thulium aluminum germanide TmAl₂Ge₂ [P-3m1] by DFT (r2SCAN) => volume 20.2 Å³ per atom
yttrium silver sulfide YAgS₂ [C2] by DFT (PBEsol) => volume 21.2 Å³ per atom
thallium magnesium selenide Tl₂MgSe₂ [R-3m] by r2SCAN+rVV10 => volume 27.4 Å³ per atom
Cd₃SSeTe₃Zn₂ [Cm] by hybrid DFT (HSE06) => volume 29.2 Å³ per atom
Mg3Ag2Au2 [C2/m] by DFT (r2SCAN) => volume 17.7 Å³ per atom
intermetallic HfAg₂ [P6/mmm] by DFT (LDA) => volume 17.2 Å³ per atom
titanium diphosphide [P4/nmm] by DFT (r2SCAN) => volume 14.3 Å³ per atom
thallium copper scandium chloride TlCuScCl₆ [C2] by r2SCAN+rVV10 => volume 27.0 Å³ per atom
Y2AlN3 [Immm] by DFT (LDA) => volume 12.3 Å³ per atom
Ag₂AsBS₄ [Pmn2₁] by DFT (r2SCAN) => volume 19.6 Å³ per atom
barium strontium tin oxide Ba₃SrSn₂O₈ [Cm] by rigid-ion Morse (force field) (remark: doubtful) => volume 16.0 Å³ per atom
AsCuGa₂Te₂ [I-4m2] by r2SCAN+rVV10 => volume 25.4 Å³ per atom
tin antimonide Sn₃Sb [I-42d] by rMS-RPBEl => volume 27.8 Å³ per atom
delta-dinickel silicide, uniaxially strained by +2% along [010] by DFT (PBEsol) => volume 10.7 Å³ per atom [experiment: unstrained Ni2Si (Pnma): volume = 10.92 Å³/atom (diffraction)]
InN₄PZn₂ [I-4] by DFT (PBEsol) => volume 11.4 Å³ per atom
francium sodium lithium telluride Fr₄Na₃LiTe₄ [I-42m] by hybrid DFT (HSE06) => volume 40.6 Å³ per atom
O₅PTeTl [P-1] by DFT (r2SCAN) => volume 16.7 Å³ per atom
intermetallic V₆MoFe₅ [Immm] by DFT (r2SCAN) => volume 13.0 Å³ per atom
NiₓCr₁₋ₓO (x = 0.625) [Fm-3m], randomly mixed alloy by r2SCAN+U (remark: The cell didn't keep the structure that is given, since it was strained by 9%, so its values are those of a distorted form) => volume 10.0 Å³ per atom
vanadium tin silicide V₆SnSi [Pm-3] by HISS => volume 13.6 Å³ per atom
scandium aluminum nitride ScAl₃N₄ [Amm2], uniaxially strained by -0.8% along [010] by DFT (r2SCAN) => volume 11.4 Å³ per atom